Calculated properties

CsErZnSe3 in Cmcm by HSEsol => average volume per atom 29 Å^3/atom; vs measured: volume = 29.45 Å³/atom (153 K, diffraction)
La4AgCu6S10 in P-1 by DFT-r2SCAN => second-order elastic constant C44 39.5 GPa, second-order elastic constant C55 29.1 GPa, second-order elastic constant C66 34.7 GPa, second-order elastic constant C14 1.5 GPa, second-order elastic constant C15 -3.4 GPa, second-order elastic constant C16 -2.1 GPa